[DFT-r2SCAN] LiNiPaS3 (P21/m): calculated least direct gap = 0.37 eV, calculated band gap with spin-orbit coupling = 0.07 eV
[DFT-r2SCAN] CaLa3Co (C2/m): field gradient Vzz (Ca) = 0.83 ×10²¹ V/m², field gradient's asymmetry (Ca) = 0.07, quadrupole coupling size (Ca) = 0.814 MHz, highest NQR line (Ca) = 0.174 MHz, field gradient Vzz (Co) = -10.4 ×10²¹ V/m², field gradient's asymmetry (Co) = 0.67
[DFT-r2SCAN] CaBi2HfO6 (R3), at 300 K: frequency below which heat is carried in 100 nm grains (50%) = 44 cm-1, frequency below which heat is carried in 100 nm grains (90%) = 210 cm-1
[rVV10] HfSnSe2Te2 (C2/m), -1% biaxial strain in the (100) plane: longest distance from Sn to its first shell of neighbours = 3.010 Å, strain normal to the (100) plane = 1.230 %
[r²SCAN+rVV10] ZnHfRuO6 (Pbcn): volume = 11.1 Å³ per atom
[r²SCAN+rVV10] hexagonal LiO (10-12) on rhombohedral RbIO3 (11-20): work of separation = 0.835 J/m², shortest distance across = 1.93 Å, interface dipole = 1.17 eV
[DFT-r2SCAN] spinel CdRh2O4: nearest neighbours (Rh–O) = 2.05 Å, nearest neighbours (Cd–O) = 2.18 Å
[r²SCAN+rVV10] Tl2Te (C2/c): energy above hull = 0.0 meV/atom, cohesive energy = 2.75 eV/atom, density = 8.96 g/cm³, formation energy with spin-orbit coupling = -0.282 eV/atom [expt.: cohesive energy 2.22 eV per atom (heats of formation), formation enthalpy -19.2 kcal/mol (298 K)]
[r²SCAN+rVV10] ordered Cs1.5Na0.5Sb (C2/c): energy of formation = -0.57 eV per atom
[DFT-r2SCAN] Mg3Pd2CuIn3 (P-62m): quadrupole coupling size (Pd) = 13.0 MHz, highest NQR line (Pd) = 3.91 MHz, field gradient Vzz (Cu) = 2.29 ×10²¹ V/m², field gradient's asymmetry (Cu) = 0.00, quadrupole coupling size (Cu) = 12.2 MHz, highest NQR line (Cu) = 6.09 MHz
[DFT-HSE06] SnON (C2/m): calculated band gap = 2.99 eV
[DFT-r2SCAN] Zr3GeAs2 (Immm): elastic constant (C11) = 210 GPa, elastic constant (C12) = 36.7 GPa, elastic constant (C13) = 121 GPa, elastic constant (C22) = 298 GPa, elastic constant (C23) = 37.3 GPa, elastic constant (C33) = 208 GPa
[DFT-r2SCAN] Ba2Ag3AlGe4 (P-4m2): mean interband ε2 from 800 to 2500 nm = 20
[HSE06+SOC] Sr2Zn2O2TeS (P3m1), mobile holes (h⁺): Seebeck coefficient at 300 K (doping 1e+18 per cm³) = 420 μV/K, Seebeck coefficient at 300 K (doping 1e+19 per cm³) = 222 μV/K, Seebeck coefficient at 300 K (doping 1e+20 per cm³) = 50 μV/K
[B3LYP] Tl2Te3 (dithallium tritelluride) (Cc) (remark: it relaxed far from the starting structure): calculated band gap = 1.72 eV [expt.: Tl2Te3 (C2/c): band gap 0.7 eV (single crystal, conductivity and Hall effect)]
[r²SCAN+rVV10] NaGeVSe3 (P2_1/m): Curie temperature = 125 K, mean field temperature = 850 K, Curie Weiss temperature = 850 K, magnon bandwidth = 376 meV